Calculations on Re3S2Br5 (R3, rhombohedral) with r2SCAN+rVV10 yield a calculated E_g^dir of 2.23 eV.

Calculations on calcium magnesium orthosilicate (P-1, triclinic) with r²SCAN yield a calculated energy gap of 5.26 eV.

As measured, KF (Fm-3m) has a shear modulus of 16.7 GPa (isotropic average of measured elastic constants), a Young's modulus of 41 GPa, a C11 of 65 GPa (rocksalt), a C12 of 14.6 GPa (NaCl type, single crystal, 298 K), a C44 of 12.8 GPa (rock salt, single crystal) and a Poisson's ratio of 0.28. Calculations on KF (Fm-3m) with PET-OMAD-S (machine-learned potential) yield a G_VRH of 17.92 GPa, an E_VRH of 45.14 GPa, a C11 of 66.08 GPa, a C12 of 13.95 GPa, a C44 of 13.88 GPa and a Poisson's ratio (Voigt–Reuss–Hill average) of 0.260.

Calculations on B2 YIr with GGA-PBEsol yield a bulk elastic modulus of 145 GPa.

Calculations on MgAl2Se4 (magnesium aluminum selenide) (I-4, tetragonal) with r2SCAN+rVV10 yield a ΔH_f of -1.15 eV atom⁻¹.

Measurements on VF2 (P42/mnm) find a density of 3960 kg/m³ (tetragonal). With r²SCAN, we obtain for rutile-type vanadium(II) fluoride a ρ_calc of 3.98 g/cm³, a formation energy ΔE_cp relative to the most competing phases of -114 meV per atom and a cohesive energy per atom of 5.19 eV atom⁻¹.

With HSEsol, we obtain for Cs2CuBi intermetallic (Cmcm, orthorhombic) a V/N of 40.7 Å^3/atom.

Calculations on VWP2 (vanadium tungsten phosphide) (P63/mmc, hexagonal) with r²SCAN yield a ρ_calc of 8.89 g/cm³, a formation energy ΔE_cp relative to the most competing phases of -34 meV per atom, a cohesive energy per atom of 5.56 eV atom⁻¹ and a N(E_F) of 0.56 per eV per atom.

With r²SCAN, we obtain for LuFeCo5P4 (lutetium iron cobalt phosphide) (Amm2, orthorhombic) a bulk elastic modulus of 213 GPa.

With HSE, we obtain for Cs2HgPdF6 (cesium mercury palladium fluoride) (Fm-3m, cubic) a net magnetization of 0.00 μB per atom.

Calculations on lithium hexafluoroantimonate (R-3, rhombohedral) with HSE yield a V/N of 14.2 Å^3/atom.

Calculations on HgSO3F (P-1) with r2SCAN+D4 yield a ΔH_f of -1.34 eV atom⁻¹.

With TPSS, we obtain for Cd3S2Se (Imm2, orthorhombic) a calculated minimum direct band gap of 1.039 eV.

As measured, Ba2ScSbO6 (Fm-3m) has a band gap of 4.2 eV (powder, diffuse reflectance). As measured, Ba2ScSbO6 (tetragonal) has a density of 6.54 g/cm³. With HSE, we obtain for Ba2ScSbO6 (Fm-3m) a calculated E_g^dir of 5.51 eV, a calculated electronic band gap E_g with SOC included of 5.46 eV, a ρ_calc of 6.47 g/cm³ and a formation energy ΔE_cp relative to the most competing phases of -101 meV per atom.

Calculations on ZnFe3O4 (zinc iron oxide) (C2/c, monoclinic) with PBE+U yield a net magnetization of 0.00 μB per atom.

When RhY (Pm-3m) is measured, the volume is 19.77 Å³/atom (diffraction). With rev-vdW-DF2, we obtain for B2 RhY a V/N of 19.7 Å^3/atom.

Measurements on undoped Ga2O3 (α, corundum, R-3c) find a band gap of 5.1 eV. Calculations on a neutral lithium interstitial defect in α-gallium(III) oxide (R-3c, rhombohedral) (40-atom cell) with WC yield a calculated widest band gap in the vicinity of the Fermi level of 2.633 eV and a calculated highest occupied to lowest unoccupied eigenvalue gap of 0.000 eV.

Calculations on a sheet of Sn5S9Se with GGA-PBE yield an orientationally averaged effective hole mass (harmonic average) of 0.433 m_0.

Calculations on Ti2Nb3Ge3 (titanium niobium germanide) (Cmcm, orthorhombic) with r²SCAN yield a ρ_calc of 7.55 g/cm³, a formation energy ΔE_cp relative to the most competing phases of 26 meV per atom, a cohesive energy per atom of 5.65 eV atom⁻¹ and a N(E_F) of 0.73 per eV per atom.

With r²SCAN, we obtain for Cd(IO3)2 (P21) a high-frequency relative permittivity of 3.72, a lowest zone-center optical phonon frequency of 54 cm-1, a highest optical phonon frequency for q → 0 including the nonanalytic term of 831 cm-1 and an average frequency ω_avg of the polar lattice vibrations of 143 cm-1.

With r2SCAN+rVV10, we obtain for PbHfF6 (lead hafnium fluoride) (Cmme, orthorhombic) a ρ_calc of 7.57 g/cm³, a formation energy ΔE_cp relative to the most competing phases of -5 meV per atom and a cohesive energy per atom of 5.47 eV atom⁻¹.

With r2SCAN, of the electrons alone, at long wavelengths, we obtain for dithallium tritelluride (C2/c, monoclinic) an optical anisotropy Δn of 0.702 and an optical refractive index of 4.230.

With GGA-PBEsol, we obtain for ordered Al0.75Ga0.25P (P-43m, cubic) a polycrystalline longitudinal sound velocity of 7.321 km s⁻¹, a transverse sound velocity v_t of the polycrystalline aggregate of 4.121 km s⁻¹ and a θ_D from elastic constants of 499.7 K.

Experiment gives unstrained GaP (F-43m) a shear modulus of 56.5 GPa and a Young's modulus of 142 GPa. Calculations on wurtzite GaP (P63mc) (on the lattice of AlP) with GFN1-xTB (tight binding) yield a G_VRH of 40.46 GPa, an E_VRH of 104.6 GPa, a C11 of 145.0 GPa, a C12 of 61.30 GPa, a C13 of 43.96 GPa and a C33 of 167.3 GPa.